Calculated properties

With r2SCAN meta-GGA, we obtain for Na4SiO4 [P-1] a compression modulus of 65 GPa.
Calculations on eta-carbide CMo4Ni2 with r2SCAN meta-GGA yield a compression modulus of 289 GPa.
With MACE-MPA-0 (machine-learned potential), we obtain for In3MgNi2Sc4 [Amm2] a compression modulus of 64 GPa.
Calculations on Mo5Pt4 [I4/mmm] with r2SCAN meta-GGA yield a compression modulus of 278 GPa.
Calculations on CuGa3Ir4Y2 [P-4m2] with r2SCAN meta-GGA yield a compression modulus of 158 GPa.
Calculations on CoGa3Ru2Sc3 [P-62m] with r2SCAN meta-GGA yield a compression modulus of 131 GPa.
Experimentally, Ga2SeTe2 (defect zincblende, semi-periodic 2D vacancy structures, F-43m) has a bulk modulus of 40.5 GPa (powder, 300 K, high-pressure X-ray diffraction in diamond anvil cell). Calculations on Ga2SeTe2 [Cc] with r²SCAN+rVV10 yield a compression modulus of 34 GPa.
With r2SCAN meta-GGA, we obtain for RuIr3O8 [Immm] a compression modulus of 289 GPa.
Calculations on CsAuF4 [Immm] with r2SCAN meta-GGA yield a compression modulus of 22 GPa.
Calculations on Ba3PdPt [C2/m] with r2SCAN meta-GGA yield a compression modulus of 22 GPa.
Calculations on AgCIrSc2 [P4/mmm] with r2SCAN meta-GGA yield a compression modulus of 144 GPa.
With r2SCAN meta-GGA, we obtain for CuSiTm [P6_3/mmc] a compression modulus of 106 GPa.
With GGA-PBEsol, we obtain for CaIO6Tl [P312] a compression modulus of 89 GPa.
With r2SCAN meta-GGA, we obtain for MgRh2Sn4 [R-3m] a compression modulus of 81 GPa.
Calculations on Cl2Ge3H10N2O4 [P-1] with rVV10 yield a compression modulus of 16 GPa.
In experiments on VO2 (monoclinic M1, P21/c), the bulk modulus is 194 GPa (single crystal, 300 K, single-crystal XRD equation of state). Calculations on VO2 [P21/c] with r2SCAN meta-GGA yield a compression modulus of 234 GPa.